Simulation summary

| compound | space group | system | method | remark | result | experiment |
|---|---|---|---|---|---|---|
| Sr₂Mg(PO₄)₂ | P2₁/c | - | r2SCAN | - | atomic volume 13.3 Å³/atom | - |
| CaSn₂Sb₂ | R3̄m | - | r²SCAN+rVV10 | - | N(EF) including spin-orbit coupling 0.06 per eV per atom | - |
| Rb₃Nb₂S₁₁ | P2₁/c | - | r²SCAN+rVV10 | - | atomic volume 27.0 Å³/atom | volume 27.43 Å³/atom (diffraction) |
| NiCoFeF₆ | P4₂nm | - | r²SCAN+U | - | r.m.s. amplitude of thermal vibration of Ni along the c-axis at T = 298 K 0.072 Å; root-mean-square displacement of nickel perpendicular to the c axis at 298 K 0.079 Å; r.m.s. amplitude of thermal vibration of Co along the c-axis at T = 298 K 0.072 Å; root-mean-square displacement of cobalt perpendicular to the c axis at 298 K 0.082 Å; r.m.s. amplitude of thermal vibration of Fe along the c-axis at T = 298 K 0.074 Å; root-mean-square displacement of iron perpendicular to the c axis at 298 K 0.083 Å | - |
| HfZrO₄ | Cmmm | tantalum on the zirconium site, defect formation energy minimized over growth conditions | r²SCAN with HSE06 band edges | further charges may be stable | ΔEf(q = +1) with the Fermi energy at the VBM -3.89 eV | - |
| amorphous Hf62Y23Zr15 oxide | - | - | r²SCAN+rVV10 | a learned potential made the glass | mass density 7.919 g/cm³; modulus of elasticity 139.003 GPa; average number of nearest neighbors per cation 6.447; avg. bond length 2.157 Å; formation energy -3.762 eV/atom | - |
| PdNiSn4 | P4/mmm | - | PBEsol | without LO-TO splitting | highest optical phonon frequency at Γ 174 1/cm | - |
| monoclinic Gd₂MoO₆ | - | - | r2SCAN | - | formation energy per atom -3.15 eV/atom | - |
| CaGaGe(0001) | P6₃/mmc | terminated by a half layer of Ca, with Ge beneath | r2SCAN | - | outward displacement of the outermost Ca atoms relative to the slab centre -0.38 Å | - |
| BaAg2InGe | Imm2 | - | r2SCAN | - | electronic density of states at the Fermi level N(EF) 0.42 per eV per atom | - |
| Bi₂Mg₄O₉ | P3̄c1 | valence-band holes | r²SCAN+SOC | - | Seebeck coefficient S at room temperature and doping concentration 1e+18 cm⁻³ 761 μV/K; Seebeck coefficient S at room temperature and doping concentration 1e+19 cm⁻³ 563 μV/K; Seebeck coefficient S at room temperature and doping concentration 1e+20 cm⁻³ 365 μV/K | - |
| Au₂Al₂Sn | I4/mmm | - | r2SCAN | - | average Bader volume per Au atom 29.6 Å³; average Bader volume per Al atom 7.4 Å³; average Bader volume per Sn atom 23.3 Å³ | - |
| Nb4W2Mo3 | P-3m1 | Sc substituting for Nb (14-fold site), 1 in 16 | BLYP | doubtful: it includes the strain energy of another functional's geometry | energy of substitution 0.60 eV | - |
| BeZnSi₂As₄ | I4̄ | temperature: 300 | Boltzmann equation in the hybrid HSE06 | - | average lattice thermal conductivity at room temperature from the Boltzmann transport equation (HSE06) 39.53 W/m·K; min. principal κL (300 K, BTE, HSE06) 37.32 W/m·K; ratio of maximum to minimum directional lattice thermal conductivity at room temperature from the Boltzmann transport equation with HSE06 1.09; phonon ⟨Γ/ω⟩ at room temperature (HSE06, BTE) 0.39 %; wave-like tunneling fraction of κL at room temperature from the Boltzmann transport equation with HSE06 0.14 % | - |
| CoPt₈ | I4/mmm | at p = 5 GPa | PET-OMat-S (machine-learned potential) | - | lowest zone-center optical phonon frequency (negative if imaginary) 90.55 1/cm | - |
| Sc₂Fe₃Cu(101̄0) | P6₃/mmc | 12.5 Å thick | r2SCAN | - | net magnetization 1.01 μ_B/atom | - |